First-principles data

With DFT-r2SCAN, we obtain for a statistically disordered mixed crystal of Pt3In0.25Mn0.75 in Pm-3m, No. 221 an average magnitude of the local Pt spin moment (atomic spheres) of 0.17 μ_B and an average magnitude of the local Mn spin moment (atomic spheres) of 4.08 μ_B. Calculations on CuInC4N4 in P-43m, No. 215 with MS1 yield a V/N of 22.3 Å^3/atom. With DFT-r2SCAN, we obtain for Cd5BeS3Te3 in Cm (-3.6% biaxial strain in the (001) plane) a lattice constant a of 15.50 Å, a lattice parameter b of 4.146 Å, a cell length c of 10.34 Å, a density ρ of 5.418 g/cc, a mean NN distance of 2.472 Å and a d_min(S–first shell) of 2.113 Å. With r²SCAN+U+rVV10, we obtain for TlAg2MnBr6 in R3 a PDOS(EF) of thallium 6s orbitals per eV per atom of Tl of 0.11, a PDOS(EF) of thallium 6p orbitals per eV per atom of Tl of 0.012, a PDOS(EF) of silver 4d orbitals per eV per atom of Ag of 0.69, a PDOS(EF) of manganese 3d orbitals per eV per atom of Mn of 0.064 and a PDOS(EF) of bromine 4p orbitals per eV per atom of Br of 0.55. Calculations on chalcopyrite CuBSe2 in I-42d, No. 122 with DFT-r2SCAN yield a linear thermal expansion coefficient αa at 300 K of 13.8 ppm/K, a coefficient of linear thermal expansion (CLTE) parallel to b at 300 K of 13.8 ppm/K and a lattice thermal expansion coefficient (1/c)(dc/dT) at 300 K of 0.9 ppm/K. With DFT-r2SCAN, we obtain for Cu4SbP10 in R3m a reflectivity (450 nm) of 40 %, a reflectivity (550 nm) of 39 %, a reflectivity (633 nm) of 40 % and a reflectivity (650 nm) of 40 %. With r²SCAN+U, we obtain for Sr3YCoO6 in R-3c, No. 167 (T/K = 600) an ω at 50% κph accumulation of 75 cm⁻¹ and an ω at 90% κph accumulation of 221 cm⁻¹. With DFT-r2SCAN, we obtain for Ca2Ag12Al5 in R-3m, No. 166 an unscreened free-carrier plasma energy ħω_p of 4.10 eV, a lowest unscreened intraband plasma energy over electric-field directions of 3.97 eV, a lowest volume plasmon energy Ep of 8.56 eV, a plasmonic figure of merit −ε′/ε″ at 633 nm of 1.3, a solar-weighted absorptance of an optically thick sample of 25 % and a T_vis of a 10 nm film of 31 %. With DFT-r2SCAN, we obtain for SmNiSi2 in Cmcm an absorption cross section per unit volume of a small sphere in water from 400 to 700 nm of 15 μm²/μm³ and an absorption cross section per unit volume of a small sphere in water from 700 to 1350 nm of 7.1 μm²/μm³. Calculations on Ca3Cd2Cu2As4 in P-3m1, No. 164 with DFT-PBEsol yield a lowest optical phonon frequency at Γ (imaginary shown as negative) of 48.79 cm⁻¹. With r²SCAN+rVV10, we obtain for Bi(0001) bonded to TaN-terminated ε-Fe2N-structured Ta2N(10−11) a work of separation of 1.36 J/m2, a work of adhesion Wad (at most 2γ_metal) of 0.62 J/m2, an equilibrium contact angle of 0 deg and an interfacial distance of 1.96 Å. Calculations on Al2Ge4O11 in P-1, No. 2 with DFT-HSE06 yield a theoretical Eg^dir of 4.24 eV. Calculations on LaAsO3 in P21/m, No. 11 with DFT-HSE06 yield a magnetization M of 0.00 Bohr magnetons per atom. With AM05, we obtain for Hf2CoCu in Fm-3m, No. 225 an electronic density of states near the Fermi level (within about 0.2 eV) of 0.826 states/eV per atom and a Fermi velocity averaged over the Fermi surface of 3.291 10⁵ m/s. Calculations on CaEr2S4 in Pnma, No. 62 with DFT-HSE06 (remark: 4f levels left out) yield a theoretical Eg^dir of 2.43 eV. Calculations on Sr2Rh4Ge3Sb in P-4m2, No. 115 with DFT-r2SCAN yield a plasma frequency ωp of 3.55 eV, a vF,rms of 4.46 ×10⁵ m/s, a ρ0 × λ of 18.9 ×10⁻¹⁶ Ω m², a minimum plasma frequency of 2.05 eV, a maximum plasma energy ħω_p of 4.10 eV and a ρλ product along the best axis of 14.0 ×10⁻¹⁶ Ω m². With DFT-r2SCAN, we obtain for AgBiGe2O6 in C2/c, No. 15 a main component Vzz of the EFG tensor at Ge of -7.07 ×10²¹ V/m², an asymmetry parameter of the electric field gradient at Ge of 0.09, a modulus of the germanium nuclear quadrupole coupling e²Qq/h of 33.5 MHz and a maximum germanium nuclear quadrupole resonance (NQR) frequency of 5.58 MHz. Calculations on Ra2Zn2Sb2O in P63/mmc, No. 194 with r²SCAN+rVV10 yield a main component Vzz of the EFG tensor at Zn of -1.60 ×10²¹ V/m², an asymmetry parameter of the electric field gradient at Zn of 0.00, a modulus of the zinc nuclear quadrupole coupling e²Qq/h of 4.72 MHz, a maximum zinc nuclear quadrupole resonance (NQR) frequency of 1.42 MHz, a main component Vzz of the EFG tensor at Sb of -20.7 ×10²¹ V/m² and an asymmetry parameter of the electric field gradient at Sb of 0.00. With DFT-r2SCAN, we obtain for La(SO4)Br in C2/m, No. 12 a mean Bader effective charge QB of La of 2.28 e, a mean Bader effective charge QB of S of 4.11 e, a mean Bader effective charge QB of Br of -0.67 e and a mean Bader effective charge QB of O of -1.43 e. With DFT-r2SCAN, we obtain for K3ZrIr2O9 in P63/mmc, No. 194 an rms displacement of K along c at 298 K of 0.128 Å, an rms displacement of K perpendicular to c at 298 K of 0.105 Å, an rms displacement of Zr along c at 298 K of 0.069 Å, an rms displacement of Zr perpendicular to c at 298 K of 0.067 Å, an rms displacement of Ir along c at 298 K of 0.061 Å and an rms displacement of Ir perpendicular to c at 298 K of 0.059 Å. Calculations on Ga3AlP4 in I-42m, No. 121 (T/K = 300) with DFT-r2SCAN yield a phononic part of the thermal conductivity for heat flow along the crystallographic a axis of 56 W/m-K, a lattice thermal conductivity along the b axis of 56 W/m-K and a κL,c of 57 W/m-K. With DFT-r2SCAN, we obtain for NaLa2(CO3)3F in P-6m2 (at 300 K) a κ-weighted median phonon speed of 2.6 km/s. With DFT-r2SCAN, we obtain for Ti2TaNb in Cmcm, No. 63 a DOS at EF with SOC of 1.26 per eV per atom and a SOC-corrected cohesive energy of 5.74 eV per atom. In the lab, Cu2ZnGeSe4 (I-42m) shows a Debye temperature of 260 K (polycrystal, from elastic constants, from ultrasonic pulse-echo speeds of sound). With PET-OMat-S (machine-learned potential), we obtain for Cu2ZnGeSe4 in Pmn21, No. 31 an arithmetic mean of the Voigt and Reuss shear moduli of 27.80 GPa, a Young's modulus E in the Hill approximation of 72.10 GPa, a ν_VRH of 0.297, a polycrystalline P-wave velocity of 4.238 km/s, a speed of sound (shear waves, polycrystal) of 2.279 km/s and a Debye characteristic temperature from elastic data of 268.2 K. Calculations on Bi2YInO6 in Pc, No. 7 with DFT-PBEsol (remark: doubtful) yield a CBM effective mass of 0.68 m_0. With DFT-r2SCAN, we obtain for AgInCr4S8 in F-43m, No. 216 a Nv at 300 K of 9.9e+20 cm^-3, an energy offset ΔE to the next same-spin valence band of 0.00 eV and an energy spacing ΔE between the α- and β-spin valence-band tops of 0.04 eV. Calculations on BaCe2ZnN4 in Cmcm, No. 63 with DFT-r2SCAN yield a Bader volume averaged over Ba sites of 24.2 Å³, a Bader volume averaged over Ce sites of 16.8 Å³, a Bader volume averaged over Zn sites of 10.6 Å³ and a Bader volume averaged over N sites of 15.3 Å³. Calculations on Zr6InSi in P-6m2, No. 187 with DFT-r2SCAN yield an E_f of -0.31 eV per atom. Calculations on the (131) surface of PbSe in Cmcm (ending in PbSe over PbSe) with r²SCAN+rVV10 yield a theoretical surface gap of 1.16 eV. Calculations on KCu3P3O8F6 in C2/c, No. 15 with DFT-r2SCAN yield a μ_0M_s of 0.13 T. With DFT-HSE06, we obtain for the (011) surface of Zr6O11 in Pmm2, No. 25 (O termination above 2 Zr, from the bulk band edges) a surface electron affinity of 2.54 eV. With DFT-PBEsol, we obtain for In4AlAs2Bi3 in Imm2 a lowest optical phonon frequency at Γ (imaginary shown as negative) of 16.08 cm⁻¹.